NiGaF<sub>6</sub> (P-1, No. 2) by r²SCAN+U (remark: the magnetic order is undecided) => largest atomic moment 0.96 μB, magnetisation 0.00 T, lead of parallel spins over the best other order 0.0 meV per magnetic atom
Cr2V3O6 (C2/m) by r²SCAN+U (remark: the magnetic order is undecided) => largest atomic moment 2.68 μB, magnetisation 0.00 T, size of the spin polarisation at Fermi level 0.0 %, lead of parallel spins over the best other order -202 meV per magnetic atom
TbTc<sub>2</sub>Si<sub>2</sub> (I4/mmm, No. 139) by DFT (r2SCAN) (remark: 4f moments left out; the magnetic order is undecided) => largest atomic moment 0.21 μB, magnetisation 0.07 T, size of the spin polarisation at Fermi level 20 %, lead of parallel spins over the best other order 1 meV per magnetic atom
Cr<sub>3</sub>PtN (P-4m2, No. 115) by DFT (r2SCAN) => largest atomic moment 2.47 μB, magnetisation 0.00 T, size of the spin polarisation at Fermi level 0.0 %, lead of parallel spins over the best other order -366 meV per magnetic atom
LaTa<sub>6</sub>Ru<sub>3</sub> (P4/mmm, No. 123) by DFT (r2SCAN) (remark: the magnetic order is undecided) => largest atomic moment 0.15 μB, magnetisation 0.05 T, size of the spin polarisation at Fermi level 10 %, lead of parallel spins over the best other order 3 meV per magnetic atom
Ca<sub>2</sub>NdMn<sub>6</sub>Si<sub>6</sub> (I4/mmm, No. 139) by DFT (r2SCAN) (remark: 4f moments left out) => largest atomic moment 3.48 μB, magnetisation 0.00 T, size of the spin polarisation at Fermi level 0.0 %, lead of parallel spins over the best other order -160 meV per magnetic atom
NaCo₈S₈ (Fm-3m) by DFT (r2SCAN) => largest atomic moment 2.10 μB, magnetisation 0.04 T, lead of parallel spins over the best other order -84 meV per magnetic atom
U<sub>2</sub>SbN<sub>2</sub> (I4/mmm, No. 139) by DFT-PBE => largest atomic moment 1.22 μB, magnetisation 0.38 T, size of the spin polarisation at Fermi level 100 %, lead of parallel spins over the best other order 33 meV per magnetic atom
CsMnO<sub>2</sub> (I-42d, No. 122) by DFT (r2SCAN) => largest atomic moment 3.23 μB, magnetisation 0.62 T, size of the spin polarisation at Fermi level 100 %, lead of parallel spins over the best other order 43.8 meV per magnetic atom
barium monoferrite (P-62m, No. 189) by r²SCAN+U => largest atomic moment 3.64 μB, magnetisation 0.00 T, lead of parallel spins over the best other order -330 meV per magnetic atom [measured: BaFe2O4 (Cmc21): ordered moment 4.58 μB (for Fe)]
Co-åkermanite (Ca<sub>2</sub>CoSi<sub>2</sub>O<sub>7</sub>) by r²SCAN+U => largest atomic moment 2.50 μB, magnetisation 0.00 T, lead of parallel spins over the best other order -3 meV per magnetic atom [measured: ordered moment 3.1 μB (melilite (averaged tetragonal structure), single crystal, for Co, 2 K, single-crystal neutron diffraction)]
K<sub>2</sub>CoGeO<sub>4</sub> (I-4, No. 82) by r²SCAN+U => largest atomic moment 2.50 μB, magnetisation 0.29 T, lead of parallel spins over the best other order 0.0 meV per magnetic atom
Ba<sub>2</sub>NiTcO<sub>6</sub> (Fm-3m, No. 225) by DFT (r2SCAN) => largest atomic moment 1.68 μB, magnetisation 0.27 T, size of the spin polarisation at Fermi level 100 %, lead of parallel spins over the best other order 8 meV per magnetic atom
Cs<sub>2</sub>FeVO<sub>5</sub> (Imma, No. 74) by DFT (r2SCAN) => largest atomic moment 3.50 μB, magnetisation 0.00 T, lead of parallel spins over the best other order -324 meV per magnetic atom
La2Ni2O5 (Cmmm) by r²SCAN+U => largest atomic moment 1.52 μB, magnetisation 0.00 T, lead of parallel spins over the best other order -169 meV per magnetic atom
BaYbY<sub>2</sub>O<sub>5</sub> (Cmcm, No. 63) by DFT-PBE => largest atomic moment 0.10 μB, magnetisation 0.01 T, size of the spin polarisation at Fermi level 82 %, lead of parallel spins over the best other order 3 meV per magnetic atom
Zr2CoAu2 (I4/mmm) by DFT (LDA) => largest atomic moment 1.07 μB, magnetisation 0.00 T, size of the spin polarisation at Fermi level 0.0 %, lead of parallel spins over the best other order -36 meV per magnetic atom
Rb<sub>3</sub>NiO<sub>2</sub>(O<sub>2</sub>)<sub>2</sub> (P-1, No. 2) by r²SCAN+U => largest atomic moment 0.78 μB, magnetisation 0.00 T, lead of parallel spins over the best other order -4 meV per magnetic atom
CsCuF<sub>3</sub> (I4/mcm, No. 140) by DFT (r2SCAN) => largest atomic moment 0.71 μB, magnetisation 0.00 T
Eu<sub>2</sub>Mn<sub>2</sub>S<sub>3</sub>I<sub>2</sub> (P-3m1, No. 164) by DFT-PBE => largest atomic moment 6.62 μB, magnetisation 0.16 T, size of the spin polarisation at Fermi level 100 %, lead of parallel spins over the best other order -34.2 meV per magnetic atom
Hf<sub>2</sub>Co<sub>5</sub>NiB<sub>2</sub> (P4/mbm, No. 127) by DFT (r2SCAN) (remark: the magnetic order is undecided) => largest atomic moment 0.93 μB, magnetisation 0.17 T, size of the spin polarisation at Fermi level 49 %, lead of parallel spins over the best other order -8 meV per magnetic atom
TlFe(PO<sub>4</sub>)<sub>2</sub> (C2/m, No. 12) by r²SCAN+U => largest atomic moment 4.00 μB, magnetisation 0.00 T, lead of parallel spins over the best other order -7 meV per magnetic atom
K<sub>3</sub>U<sub>4</sub>O<sub>12</sub> (R-3m, No. 166) by r²SCAN+U => largest atomic moment 0.92 μB, magnetisation 0.00 T, lead of parallel spins over the best other order -12 meV per magnetic atom
Ni<sub>2</sub>CoSi (F-43m, No. 216) by DFT (r2SCAN) => largest atomic moment 1.52 μB, magnetisation 0.54 T, size of the spin polarisation at Fermi level 64 %, lead of parallel spins over the best other order 1 meV per magnetic atom
Mn2Co3Sb2 (R3m) by DFT-PBE => largest atomic moment 3.40 μB, magnetisation 1.02 T, size of the spin polarisation at Fermi level 100 %, lead of parallel spins over the best other order 84 meV per magnetic atom [measured: Co1.5MnSb (alloy, L2_1/C1_b): saturation moment per atom 1.4 μB]
Yb2Y2Sb3 (I213) by DFT (r2SCAN) => largest atomic moment 0.24 μB, magnetisation 0.06 T, size of the spin polarisation at Fermi level 98 %, lead of parallel spins over the best other order 27 meV per magnetic atom
MgCdMn<sub>2</sub>O<sub>4</sub> (Cmmm, No. 65) by PBE+U => largest atomic moment 4.28 μB, magnetisation 0.00 T, lead of parallel spins over the best other order -38 meV per magnetic atom
WS<sub>2</sub>Cl<sub>2</sub> (C2/m, No. 12) by r²SCAN+rVV10 => largest atomic moment 0.66 μB, magnetisation 0.00 T, lead of parallel spins over the best other order -13 meV per magnetic atom
CrB-type LuGa by DFT (r2SCAN) (remark: the magnetic order is undecided) => largest atomic moment 0.07 μB, magnetisation 0.05 T, size of the spin polarisation at Fermi level 25 %, lead of parallel spins over the best other order 3 meV per magnetic atom
CaPbV<sub>2</sub>O<sub>6</sub> (I4mm, No. 107) by DFT (r2SCAN) => largest atomic moment 0.69 μB, magnetisation 0.00 T, lead of parallel spins over the best other order -30 meV per magnetic atom
CmZnAsO (P4/nmm, No. 129) by DFT (r2SCAN) => largest atomic moment 6.34 μB, magnetisation 0.00 T, lead of parallel spins over the best other order -25 meV per magnetic atom
CaMnSi (P4/nmm) by DFT (r2SCAN) => largest atomic moment 3.75 μB, magnetisation 0.00 T, lead of parallel spins over the best other order -297.1 meV per magnetic atom [measured: ordered moment 3.27 μB (powder, for Mn, neutron diffraction)]